Simulation summary

Q: What does r2SCAN+rVV10 give for RbSnAs (#186)?
A: The nearest neighbours (Sn–As) is 2.73 Å and the nearest neighbours (Rb–As) is 3.39 Å.

Task: estimate the LAK result for half-Heusler HfCoSb (F-43m).
Answer: isotropic shear modulus 89.0 GPa, isotropic Young's modulus 220 GPa, isotropic Poisson's ratio 0.236, elastic constant C11 286 GPa, elastic constant C12 65.4 GPa and elastic constant C13 65.4 GPa
When HfCoSb (F-43m) is measured, the Young's modulus is 192 GPa (sound velocities).

Q: What does r²SCAN give for Se2S (#5)?
A: The refractive indices for light polarised (along b) is 2.491, the refractive indices for light polarised (along a) is 2.681 and the refractive indices for light polarised (along c) is 3.344.

Q: What does r2SCAN+rVV10 give for Sr3SnN (#12)?
A: The electron density of states mass is 0.40 m_e, the effective density of conduction states at 300 K is 6.2e+18 per cm³, the distance to the next conduction band is 0.76 eV, the hole mass is 0.49 m_e, the hole density of states mass is 0.56 m_e and the effective density of valence states at 300 K is 1.1e+19 per cm³.